DFT results

* LaCaF<sub>5</sub> in P4/mmm, tetragonal: r2SCAN volume per atom 12.7 A^3/atom
* rock-salt YSe in Fm-3m, cubic: PBEsol volume per atom 23.0 A^3/atom; vs expt.: volume 23.19 Å³/atom (diffraction)
* Ca2GaSbO6 in P21/c: r2SCAN volume per atom 11.4 A^3/atom
* Pd<sub>2</sub>YSi<sub>2</sub> in I4/mmm, tetragonal: PBEsol volume per atom 16.6 A^3/atom